Sr4O2TeSe in Amm2 by r²SCAN+rVV10 → theoretical smallest direct gap 1.999 eV
FeSi-type ruthenium monosilicide in P213, under uniaxial strain of +1% in the [110] direction, other dimensions fixed by DFT-HSE06 → theoretical smallest direct gap 0.866 eV, energy relative to the unstrained cell 1.712 meV/atom, uniaxial stress, positive in tension 4.216 GPa; vs measured: unstrained RuSi (P213): band gap = 0.26 eV (electrical transport)
ScBiSeTe2 in R-3m by HISS+SOC (remark: doubtful: the gap is so narrow that the bands may be crossed or inverted) → theoretical smallest direct gap 0.042 eV
wurtzite cadmium(II) sulfide in P63mc by DFT-HSE06 → theoretical smallest direct gap 2.197 eV, hole mass (harmonic mean over directions) 0.406 m_e; vs measured: band gap = 2.42 eV (hexagonal), hole mass = 0.8 m_e (300 K)
BiLuMg2O6 in R3 by WC → theoretical smallest direct gap 1.794 eV
OsKRbO2F4 in Cm, 8 GPa by DFT (LDA) → theoretical smallest direct gap 1.173 eV
AuCs2As in Cmcm by HISS+SOC → theoretical smallest direct gap 1.635 eV
Au2Rb5CsBr4 in C2/m by GW (G0W0 from r²SCAN) → theoretical smallest direct gap 5.517 eV
Ge3PO4F3 in P1 by DFT-HSE06 → theoretical smallest direct gap 5.722 eV
Sn2ClF5 in I4mm by GW (G0W0 from r²SCAN) → theoretical smallest direct gap 5.769 eV
SnMg2Se4 in I-42m by GW (G0W0 from r²SCAN) → theoretical smallest direct gap 3.359 eV
SnHgLi2S2Te2 in C2, +1.8% shear, axes [010] and [001] by LC-ωPBE → theoretical smallest direct gap 6.367 eV
IrBO3 in R-3c by DFT-HSE06 → theoretical smallest direct gap 3.609 eV
Al6Si5 in R-3c, +2% [0001] uniaxial strain by QSGW → theoretical smallest direct gap 1.224 eV
BiInSe2 in R3m by optB88-vdW (remark: doubtful: the k-points may have missed a band edge, or a crossing of bands) → theoretical smallest direct gap 0.520 eV
In3Cu3SiSe8 in P-4, at the lattice parameters of Cu3Ga3SiSe8 by DFT-r2SCAN → theoretical smallest direct gap 0.921 eV